Calculated properties

[r²SCAN+rVV10] Cs₂SnBi₂ intermetallic in Ibam: magnetic moment per atom = 0.00 μB per atom
[r²SCAN+rVV10] potassium wolframate in C2/m: theoretical electronic band gap = 5.20 eV
[r²SCAN+rVV10] AgTeSe in R3m: elastic stiffness constant C11 = 58.6 GPa, elastic stiffness constant C12 = 42.2 GPa, elastic stiffness constant C13 = 49.7 GPa, elastic stiffness constant C33 = 120 GPa, elastic stiffness constant C44 = 6.6 GPa, elastic stiffness constant C14 = -0.2 GPa
[r2SCAN] yttrium nickel boride YNiB₄ in I4/mmm: B0 = 196 GPa
[r2SCAN] erbium rhodium silicide ErRhSi in Pnma: square root of the per-axis mean-square displacement (MSD) of Er at 298 K = 0.074 angstrom, square root of the per-axis mean-square displacement (MSD) of Rh at 298 K = 0.071 angstrom, square root of the per-axis mean-square displacement (MSD) of Si at 298 K = 0.076 angstrom
[r²SCAN+rVV10] KS₆Br in P1̄: E above hull = 64 meV per atom, E_coh per atom = 3.04 eV/atom, density = 2.27 g cm⁻³
[r2SCAN] LaMgNi₄ intermetallic in F4̄3m, (311) face: surface energy γ = 1.46 J/m2
[B3LYP+SOC] Ge₅Si₃ in Cm, biaxially strained by +1% in the (010) plane: V/N = 23.0 Å3/atom
[r2SCAN] YZr₅ intermetallic in Amm2: imaginary part of the interband dielectric function at 0.5 eV = 74, imaginary part of the interband dielectric function at 0.75 eV = 60, imaginary part of the interband dielectric function at 1 eV = 43, imaginary part of the interband dielectric function at 1.25 eV = 36, imaginary part of the interband dielectric function at 1.5 eV = 33, imaginary part of the interband dielectric function at 2 eV = 28
[r²SCAN+rVV10] lead bismuth telluride Pb₃Bi₂Te₆ in C2/m: lowest optical phonon frequency = 24 cm⁻¹, highest zone-centre vibrational frequency including the LO shift = 128 cm⁻¹
[r²SCAN with HSE06 band edges] magnesia, Ti(Mg) defect: ZPL position for hole capture by a center of charge +1 = 3.40 eV, structural relaxation energy after a defect of charge +1 captures a hole = 1.22 eV, mean energy of the phonons coupled to hole capture by a centre of charge +1 = 75 meV, Huang–Rhys factor (lower bound) for hole capture in the +1 charge state = 16.2, peak photon energy emitted if hole capture by the +1 charge state is radiative = 2.18 eV
[r2SCAN] cesium tetradecahydrononaborate in P1̄, (100) face, terminated by H (out of CsH) over half a layer of H, half a layer of H, Cs (out of CsH) and B: occupied surface-state level above the bulk VBM = 0.27 eV, average surface stress (fxx + fyy)/2 (positive in tension) = 0.1 N/m
[r²SCAN with the coupling to phonons] nickel indium germanide Ni₂InGe in P2₁/m: Sommerfeld coefficient γ (r2SCAN, SOC-corrected where applicable) = 4.90 mJ/(mol K²)
[r²SCAN+rVV10] C11H13NO in P21: shear modulus = 5.4 GPa, Young's modulus = 14.1 GPa, negative ratio of transverse to axial strain = 0.30, density = 1.31 g cm⁻³, bulk modulus B = 11.7 GPa, Ranganathan–Ostoja-Starzewski anisotropy index = 1.5
[BEEF-vdW] γ-gallium(II) selenide in R3m, under uniaxial strain of -0.8% in the [112̄0] direction: V/N = 27.2 Å3/atom [observed: unstrained GaSe (P63/mmc): volume = 24.24 Å³/atom (diffraction)]
[r2SCAN] ZrPdPtIn intermetallic in F4̄3m: per-atom electron population of the occupied In(5s) states = 1.1, occupied In 5s band centre relative to EF = -6.62 eV, per-atom electron population of the occupied In(5p) states = 2.4, occupied In 5p band centre relative to EF = -3.46 eV